PET-OMat-S (machine-learned potential) predicts that stannite CZTS (+1.5% uniaxial deformation along [100]) has an isotropic average of the lattice thermal conductivity tensor at 300 K of 8.401 W/m·K, a lattice thermal conductivity κ⊥ (normal to c) at 300 K of 8.891 W/m·K, a c-axis component of the lattice thermal conductivity tensor at 300 K of 7.419 W/m·K and an average κL at 300 K (isotopically pure) of 8.496 W/m·K. In the lab, unstrained Cu2ZnSnS4 (I-42m) shows a thermal conductivity of 3 W/(m K) (300 K, measured total conductivity of a poor electrical conductor).
HSE06 hybrid DFT gives ordered Hg0.5Cd0.5S(010) surface (Pna2_1) (outermost layer HgCdS2, subsurface HgCdS2, from the bulk band edges) a surface ionization potential of 6.2 eV.
r2SCAN meta-GGA predicts that Y3RhAg2 (P-3m1) has a volume of 22 Å^3/atom.
r2SCAN meta-GGA predicts that LaAuGe (P6_3/mmc) (remark: metallic, and in good metals electrons carry most of the heat) has a B/G of 2.03, a speed of sound (longitudinal) of 3.93 km/s, a transverse sound velocity of 2.15 km/s, a mean acoustic wave velocity of 2.39 km/s, a θD of 247 K and a minimum lattice thermal conductivity of 0.55 W/m·K.
r2SCAN meta-GGA predicts that La2Ni3ZnSb4 (P-4m2) (remark: doubtful: the average over energy may be far from the value at the Fermi level itself, and can even change the other way) has a density of electronic states g(E) within roughly 0.2 eV on either side of the Fermi level of 0.369 states/eV per atom.
r²SCAN+rVV10 predicts that SiC0.435N0.739 glass (2.736 g/cc) (remark: a learned potential made the glass; the glass is under strong stress) has a site-averaged C Born charge of -2.36 e, a site-averaged N Born charge of -2.70 e and a site-averaged Si Born charge of 3.01 e.
r²SCAN+U gives Tl2NiSnO6 (C2) an energy separation to the next valence band of the same spin of 0.23 eV.
r2SCAN meta-GGA gives ZrNb2Ru5B2 (Cmmm) a ħω_p (intraband, unscreened) of 2.55 eV, a smallest eigenvalue of the unscreened plasma frequency tensor of 1.80 eV, a lowest plasmon energy of 10.97 eV, a solar absorptance at zero transmittance of 45 %, a visible transmittance T_vis at a film thickness of 10 nm of 12 % and a hyperbolic window width of 0.00 eV.
HSE06 + SOC gives conduction electrons in La11Y5O24 (C2) a Seebeck coefficient S at T = 900 K and doping concentration 1e+18 cm⁻³ of -573 μV/K, a Seebeck coefficient S at T = 900 K and doping concentration 1e+19 cm⁻³ of -376 μV/K, a Seebeck coefficient S at T = 900 K and doping concentration 1e+20 cm⁻³ of -189 μV/K and a Seebeck coefficient S at T = 900 K and doping concentration 1e+21 cm⁻³ of -37 μV/K.
r2SCAN meta-GGA predicts that Zr5GeBi3 (P6_3/mcm) has an interband ε2 at 0.5 eV of 63, an interband ε2 at 0.75 eV of 48, an interband ε2 at 1 eV of 45, an interband ε2 at 1.25 eV of 42, an interband ε2 at 1.5 eV of 30 and an interband ε2 at 2 eV of 17.
r²SCAN+rVV10 with HSE06 band edges gives a Co(0001) coating on rhombohedral perovskite-structured LaAlO3(10−14) a Schottky barrier to the conduction band of 1.49 eV.
r2SCAN meta-GGA gives Mn3Fe4 (I4/mmm) a volume of 13 Å^3/atom.
r²SCAN+rVV10 with HSE06 band edges gives the Zr(0001) (P6_3/mmc)/Sr2PdO3(001) (Immm) interface (remark: this method failed a lab check: a barrier's change between two metals on one substrate) a Schottky barrier to the conduction band of 0.81 eV and a Schottky barrier to the valence band of 1.22 eV.
r2SCAN meta-GGA gives CaBiO3 (R3) a C11 of 195 GPa, a C12 of 105 GPa, a C13 of 62.6 GPa, a C33 of 126 GPa, a C44 of 50.1 GPa and a C14 of 0.6 GPa.
r2SCAN meta-GGA gives Sc6AgGa5 (Cmmm) a R(450 nm) of 52 %, a R(550 nm) of 55 %, a R(633 nm) of 57 % and a R(650 nm) of 57 %.
SevenNet-l3i5 (machine-learned potential) predicts that ordered In0.5Ga0.5VO4 (C2/m) has a lowest zone-centre optic mode frequency (negative when imaginary) of 114.8 cm⁻¹.
r²SCAN with HSE06 band edges predicts that F on Se's site in Ag2Ga2Se3S (C2) (site 2a at 0 0.72 0, in the growth that favours it most) has an E_form at the VBM (q = +1) of 0.35 eV and an E_form at the VBM (q = -1) of 3.04 eV.
MACE-MPA-0 (machine-learned potential) predicts that YHfCu (P4/nmm) has a lowest zone-centre optic mode frequency (negative when imaginary) of 76.63 cm⁻¹.
r²SCAN + SOC predicts that conduction electrons in ScGaO3 (P6_3cm) has a Seebeck coefficient S at T = 600 K and doping concentration 1e+18 cm⁻³ of -478 μV/K, a Seebeck coefficient S at T = 600 K and doping concentration 1e+19 cm⁻³ of -283 μV/K and a Seebeck coefficient S at T = 600 K and doping concentration 1e+20 cm⁻³ of -117 μV/K.
r2SCAN meta-GGA gives LaMg2Cu2Sn2 (R-3m) a number of electrons in occupied 5s states per Sn atom of 1.5, a mean energy of the filled tin 5s states measured from the Fermi level of -8.14 eV, a number of electrons in occupied 5p states per Sn atom of 3.8 and a mean energy of the filled tin 5p states measured from the Fermi level of -2.89 eV.
r²SCAN with HSE06 band edges gives the Ir/InAs(100) metal-semiconductor junction (remark: this method failed a lab check: a barrier's change between two contacts on one III–V crystal; this method failed a lab check: a barrier's change between two nitrides or other such compounds on Si or Ge) a Schottky barrier to the conduction band of -0.143 eV and a Schottky barrier to the valence band of 0.393 eV.
HSE06 hybrid DFT predicts that a Ga substitutional on Ge in germanium monoxide (Pca2_1) (remark: further charges may be stable) has an acceptor level (0/−) above Ev of 0.86 eV and an acceptor level (0/−) below Ec of 1.86 eV.
r2SCAN meta-GGA predicts that Cu3OF5 (P1) has a volume of 11 Å^3/atom.
r²SCAN + SOC predicts that FeNiIr4Ga2 (P4/mmm) has a magnetization due to electron spin of 0.69 T.